First-principles data

Within DFT (r2SCAN), orthorhombic SrSc$_2$S$_4$ [Pnma] (at a temperature of 300 K) is found to have a median MFP of heat-carrying phonons of 25 nm, a median heat-carrier speed of 3.0 km/s and a median relaxation time τ of the heat carriers of 6.8 ps.

Within a learned potential, amorphous Ge$_{39}$Sb$_{19}$S$_{35.3}$Se$_{6.7}$ is found to have a ρ of 4.241 g/cm^3, a number density of atoms of 37.509 atoms/nm³ and a mean coordination number ⟨r⟩ of 3.017.

tetragonal La$_2$Pt$_4$In$_3$Ge [P$\bar{4}$m2] was studied in DFT (r2SCAN), where its formation energy from the elements equals -0.87 eV per atom.

Within r²SCAN with spin–orbit coupling, monoclinic Sr$_2$SnTe$_2$S$_2$ [P2$_1$/m] is found to have a VB spin splitting of 0.00 meV, a k-linear spin-splitting coefficient of the valence band of 0.00 eV Å, a conduction band spin-splitting energy of 0.00 meV and a SOC-induced spin-splitting parameter α (conduction band) of 0.00 eV Å.

An isolated sheet of SnZrS$_2$Se$_2$ (at the lattice parameters of SnGeS$_2$Se$_2$) was studied in PET-OMat-S (machine-learned potential) (remark: without LO-TO splitting), where its highest-frequency Γ mode without LO–TO splitting equals 331 cm^-1.

Within DFT (r2SCAN), tetragonal HfTiZnAl [P4mm] is found to have a ⟨V$_{Bader}$⟩(Hf) of 16.9 Å3, a ⟨V$_{Bader}$⟩(Ti) of 12.9 Å3, a ⟨V$_{Bader}$⟩(Zn) of 18.8 Å3 and a ⟨V$_{Bader}$⟩(Al) of 19.4 Å3.

Within DFT (r2SCAN), Ta4GeSiC2 [P-6m2] is found to have a partial DOS of Ta 5d states at E$_F$ per eV and Ta atom of 0.40, a partial DOS of Ge 4s states at E$_F$ per eV and Ge atom of 0.031, a partial DOS of Ge 4p states at E$_F$ per eV and Ge atom of 0.27, a partial DOS of Si 3p states at E$_F$ per eV and Si atom of 0.20 and a partial DOS of C 2p states at E$_F$ per eV and C atom of 0.083.

Within r²SCAN+U, rhombohedral CeMo$_3$(BO$_3$)$_4$ [R32] is found to have a net spin moment of 0.00 μB per atom.

Within vdW-DF3-opt2, half-Heusler titanium cobalt antimonide [F$\bar{4}$3m] is found to have an isotropic shear modulus of 77.2 GPa, an E$_{iso}$ of 197 GPa, a Poisson coefficient ν in the isotropic approximation of 0.279, an elastic constant C$_{11}$ of 271 GPa, an elastic constant C$_{12}$ of 88.2 GPa and an elastic constant C$_{13}$ of 88.2 GPa. In experiments on it, the Young's modulus is 196 GPa (sound velocities).

Within BLYP, orthorhombic HfZr$_2$Pt$_3$Zn$_3$ [Amm2] (remark: doubtful: it includes the strain energy of another functional's geometry) is found to have a formation energy from the elements of -0.84 eV per atom.

Within mTASK, tetragonal AgBS$_2$ [I$\bar{4}$2d] is found to have a calculated E$_{gap}$ of 3.05 eV.

Within DFT (r2SCAN), orthorhombic Sc$_3$Rh [Immm] is found to have a Sc 3d PDOS per atom integrated over occupied states of 1.9, an occupied Sc 3d band center relative to the Fermi level of -1.43 eV, a Rh 4d PDOS per atom integrated over occupied states of 8.4 and an occupied Rh 4d band center relative to the Fermi level of -2.86 eV.